Laboratory data

compound	volume of the unit cell (measured) [Å³]
Nb3Ga (A15, Pm-3n, 8 atoms per cell)	138.3
ZnGeAs2 (I-42d, Z = 4, diffraction)	358.5
K2ZnCl4 (Pnma, 28 atoms per cell, diffraction)	783.1
LaF3 (P63cm, Z = 6, diffraction)	326.8
K (bcc, Im-3m, 2 atoms per cell, 293 K)	151.8
Dy2TeO2 (I4/mmm, Z = 2, powder X-ray diffraction)	190.5
GdP5 (P21/m, 12 atoms per cell, diffraction)	244
FeTe (tetragonal, P4/nmm, 4 atoms per cell, polycrystal, 300 K, XRD Rietveld refinement)	91.75
Ba2CdS3 (Pnma, 24 atoms per cell)	666.5
LaAsTe (Pnma, Z = 4, 153 K)	336.7
Sn3N4 (γ, spinel, Fd-3m, Z = 8)	738
Y (hcp, P63/mmc, 2 atoms per cell)	66.06
Mn2Sb2O7 (P3121, Z = 6, diffraction)	779.4
ThSiO4 (I41/amd, Z = 4, diffraction)	321.5
Sb2PbO6 (P-31m, Z = 1, diffraction)	130.9
Si (Fd-3m, 8 atoms per cell, 298 K)	160.2
Y4Zr3O12 (alloy, R-3, hexagonal axes, 57 atoms per cell, diffraction)	748.6
K3Co(NO2)6 (Fm-3, Z = 4)	1151
RbFe(MoO4)2 (P-3m1, 12 atoms per cell)	209.7
SrWO4 (I41/a, 24 atoms per cell, powder, X-ray diffraction)	349.7
YCo5 (P6/mmm, Z = 1, degassed, hydrogen removed)	83.82
GaSe (P63mc, Z = 8, crystal structure determination)	390.6
Mo3Re (β-W type, Pm-3n, Z = 2, at 22.3 at.% Re)	126.4
Pr2Ir2O7 (pyrochlore, Fd-3m, 88 atoms per cell, 295 K, synchrotron powder XRD)	1128